niobium manganese silicide (Nb2MnSi2) [C2/m] by r2SCAN meta-GGA → elastic constant C11 293 GPa, elastic constant C12 137 GPa, elastic constant C13 100 GPa, elastic constant C22 288 GPa, elastic constant C23 124 GPa, elastic constant C33 337 GPa
Mg2AgAu [P4/mmm] by r2SCAN meta-GGA → unscreened plasma frequency 8.27 eV, Fermi velocity vF (rms) 13.1 ×10⁵ m/s, ρλ 9.68 ×10⁻¹⁶ Ω m², minimum plasma energy ħω_p 7.97 eV, maximum plasma frequency 8.41 eV, resistivity × MFP along the best axis 9.39 ×10⁻¹⁶ Ω m²
technetium carbide (Tc3C2) [Cmcm] by r2SCAN meta-GGA → ρ_calc 9.74 g/cm^3, signed distance to the hull of all other phases (positive above) 270 meV per atom, cohesive energy Ec 6.61 eV atom⁻¹, DOS at EF 0.45 per eV per atom
scandium titanium nitride (ScTiN2) [I4_1/amd], spin-orbit: if heavy by r2SCAN meta-GGA → r2SCAN square-wire resistivity ρ (w = 8 nm, T = 300 K, any SOC correction included) 29.4 μΩ cm
YClAt2 [R3m] by LDA (VWN) → computed VBM–CBM gap 1.72 eV
silver indium tin sulfide (Ag2InSnS4) [Pmn2_1] by r²SCAN+rVV10 (remark: metallic, and in good metals electrons carry most of the heat) → K/μ 4.37, longitudinal wave speed cL 3.72 km s⁻¹, shear sound velocity 1.56 km s⁻¹, vm 1.76 km s⁻¹, characteristic Debye temperature Θ 180 K, theoretical minimum κL 0.45 W/m·K
Ag2MgSiS4 [I-4], sulfur vacancy (V_S) by DD-RSH-CAM → (0/+2) charge transition level above the VBM 1.29 eV, (0/+2) charge transition level below the CBM 2.33 eV, (-1/0) charge transition level above the VBM 3.15 eV, (-1/0) charge transition level below the CBM 0.48 eV
rubidium calcium cadmium oxide (Rb2CaCd2O4) [C2/m] by r2SCAN meta-GGA → average vibrational frequency of the rubidium atoms 91 cm⁻¹, average vibrational frequency of the calcium atoms 202 cm⁻¹, average vibrational frequency of the cadmium atoms 129 cm⁻¹, average vibrational frequency of the oxygen atoms 333 cm⁻¹
copper aluminum sulfide (Cu3AlS4) [I-42m] by r2SCAN meta-GGA → lowest plasma energy ħω_p over all polarisations 3.21 eV, principal plasma energy ratio ħω_p,mid/ħω_p,max 1, flat-surface absorptance averaged over the solar spectrum 53 %, T_vis (daylight, 10 nm thick film) 89 %, −ε1/ε2 at 633 nm 0.00, optical reflectivity at a wavelength of 633 nm 12 %
Ta2Cr3C2N3 [P3m1] by DFT (PBEsol) → enthalpy of formation -0.59 eV atom⁻¹
NaH [P63/mmc] by DFT (PBEsol) (remark: without LO-TO splitting) → highest phonon wavenumber at q = 0 (without LO–TO splitting) 962 cm⁻¹ [measured: NaH (Fm-3m): highest zone-centre phonon 500.3 cm⁻¹ (powder, zone-centre TO phonon)]
VNi5 intermetallic [F-43m], in the ZrNi5 lattice by SevenNet-0 (machine-learned potential) → lowest zone-center optical phonon frequency (negative if imaginary) -69.16 cm⁻¹